First-principles data

Within DFT-r2SCAN, tetragonal LaNi4In6 (I-42m, no. 121) is found to have a density of 8.20 g/cm³, an energy above competing phases of 2 meV/atom, a cohesive energy of 3.70 eV/atom and a states at Fermi level of 0.32 per eV per atom. Within r2SCAN+rVV10, a-SiAlOxNy (Si:Al = 79:21, O:N = 87:13) (remark: a learned potential made the glass) is found to have a density of 2.485 g/cm³, a Young's modulus of 96.033 GPa, a mean coordination of the cations of 4.028, a mean bond length of 1.668 Å and a formation energy of -2.710 eV/atom. Within r2SCAN+rVV10, orthorhombic Cu2MgSiTe4 (Pmn21, no. 31) is found to have a density of 5.22 g/cm³, an energy above competing phases of 27 meV/atom and a cohesive energy of 3.43 eV/atom. triclinic Pt12AlSn11Te12 (P1, no. 1) was studied in r2SCAN+rVV10, where its density equals 10.49 g/cm³, its energy above competing phases equals 23 meV/atom, its cohesive energy equals 4.61 eV/atom and its states at Fermi level equals 0.26 per eV per atom. Within DFT-r2SCAN, MoMnCo2 (Cmcm) (no spin) is found to have a density of 9.76 g/cm³, a cohesive energy of 4.26 eV/atom and a states at Fermi level of 0.668 per eV per atom. Within DFT-r2SCAN, Li2MgCdHfO5 (C2) is found to have a density of 6.41 g/cm³, an energy above competing phases of 60 meV/atom and a cohesive energy of 5.24 eV/atom. Within r2SCAN+rVV10, amorphous Ge17Sb11Te72 (remark: a learned potential made the glass) is found to have a density of 5.55 g/cm³. amorphous Hf62Nb38 oxide was studied in r2SCAN+rVV10 (remark: a learned potential made the glass), where its density equals 7.28 g/cm³. Pd3InSnSe2 (R-3m) was studied in r2SCAN+rVV10, where its density equals 8.61 g/cm³, its energy above competing phases equals 106 meV/atom, its cohesive energy equals 4.01 eV/atom and its states at Fermi level equals 0.59 per eV per atom. Within r2SCAN+U, monoclinic Fe2TiO5 (C2, no. 5) is found to have a density of 4.73 g/cm³. Experimentally, Fe2TiO5 (pseudobrookite, Cmcm) has a density of 4.39 g/cm³ (calculated from unit cell, X-ray). a-Ge0.41Te0.2Se0.17S0.22 was studied in r2SCAN+rVV10 (remark: a learned potential made the glass), where its density equals 4.408 g/cm³, its Young's modulus equals 26.249 GPa, its mean coordination equals 2.797, its mean bond length equals 2.447 Å and its formation energy equals -0.122 eV/atom. hexagonal Ti2Mn3Si (P63/mmc, no. 194) was studied in DFT-r2SCAN, where its density equals 5.92 g/cm³, its cohesive energy equals 4.33 eV/atom and its states at Fermi level equals 0.60 per eV per atom. monoclinic VCr3As4 (P2/m, no. 10) was studied in DFT-r2SCAN, where its density equals 6.28 g/cm³. a-Ge0.2As0.37Te0.138Se0.292 was studied in a learned potential, where its density equals 4.610 g/cm³, its number density equals 33.493 atoms/nm³ and its mean coordination equals 2.803. Within DFT-r2SCAN, rhombohedral NaBa2InTe3 (R3m, no. 160) is found to have a density of 4.66 g/cm³, an energy above competing phases of 89 meV/atom and a cohesive energy of 3.49 eV/atom. hexagonal Cr4AuGaC2 (P-6m2, no. 187) was studied in DFT-r2SCAN, where its density equals 8.49 g/cm³. tetragonal Li2Pd2H5 (P4/mmm, no. 123) was studied in DFT-PBEsol, where its density equals 5.10 g/cm³, its energy above competing phases equals 16 meV/atom and its states at Fermi level equals 0.11 per eV per atom. Within DFT-r2SCAN, tetragonal In3C2 (P4/mmm, no. 123) is found to have a density of 5.07 g/cm³, an energy above competing phases of 814 meV/atom, a cohesive energy of 3.67 eV/atom and a states at Fermi level of 0.25 per eV per atom. Within DFT-r2SCAN, rhombohedral RbIrSe2 (R-3m, no. 166) is found to have a density of 7.488 g/cm³, a mean distance to the nearest neighbour of 2.745 Å, a lattice constant a of 3.902 Å, a lattice constant c of 21.98 Å and a mean distance from the Rb site to its 6 nearest neighbours of 3.354 Å. Within DFT-r2SCAN, orthorhombic W2Mo3Si3 (Ibam, no. 72) is found to have a density of 10.80 g/cm³, an energy above competing phases of 19 meV/atom, a cohesive energy of 6.15 eV/atom and a states at Fermi level of 0.47 per eV per atom. monoclinic KBa7Sr8O16 (C2/m, no. 12) was studied in r2SCAN0, where its density equals 5.41 g/cm³ and its energy above competing phases equals 70 meV/atom. Within r2SCAN+U, monoclinic CuFeInO4 (P2/m, no. 10) is found to have a density of 6.05 g/cm³ and an energy above competing phases of 33 meV/atom. V6MnSn (Pm-3) was studied in DFT-r2SCAN, where its density equals 7.06 g/cm³, its energy above competing phases equals 74 meV/atom, its cohesive energy equals 4.37 eV/atom and its states at Fermi level equals 0.83 per eV per atom. BaSr3Ni4 (P3m1) was studied in DFT-r2SCAN, where its density equals 4.45 g/cm³, its energy above competing phases equals 22 meV/atom, its cohesive energy equals 3.28 eV/atom and its states at Fermi level equals 0.45 per eV per atom. TbMg2 (P63/mmc) was studied in DFT-r2SCAN, where its density equals 4.42 g/cm³, its energy above competing phases equals 4 meV/atom and its states at Fermi level equals 0.96 per eV per atom. monoclinic KMoSbO5 (P21/c, no. 14) was studied in r2SCAN+rVV10, where its density equals 4.10 g/cm³, its energy above competing phases equals 10 meV/atom and its cohesive energy equals 5.01 eV/atom. Within DFT-r2SCAN, tetragonal La2ZnO4 (P4/nmm, no. 129) is found to have a density of 6.71 g/cm³ and a cohesive energy of 6.01 eV/atom. MnO (P63/mmc) was studied in r2SCAN+U, where its density equals 5.37 g/cm³ and its energy above competing phases equals 23 meV/atom. Experiment gives MnO (manganosite, Fm-3m) a density of 5.4 g/cm³. Within DFT-r2SCAN, tetragonal BaZnSbF (P4/nmm, no. 129) is found to have a density of 5.897 g/cm³, a mean distance to the nearest neighbour of 2.705 Å, a lattice constant a of 4.447 Å, a lattice constant c of 9.780 Å and a mean distance from Ba to its 4 nearest neighbours of 2.659 Å. As measured, it has a = 4.438, c = 9.779 Å (293 K, diffraction). tetragonal MgGa2SiN4 (I-42m, no. 121) was studied in DFT-r2SCAN, where its density equals 4.70 g/cm³, its energy above competing phases equals 29 meV/atom and its cohesive energy equals 4.88 eV/atom. rhombohedral Sc2NbWC3H (R3m, no. 160) was studied in DFT-r2SCAN, where its density equals 7.37 g/cm³, its energy above competing phases equals 3 meV/atom, its cohesive energy equals 6.59 eV/atom and its states at Fermi level equals 0.24 per eV per atom. Within DFT-r2SCAN, orthorhombic Co2AlB2 (Cmmm, no. 65) is found to have a density of 6.26 g/cm³, an energy above competing phases of 68 meV/atom, a cohesive energy of 5.33 eV/atom and a states at Fermi level of 0.36 per eV per atom.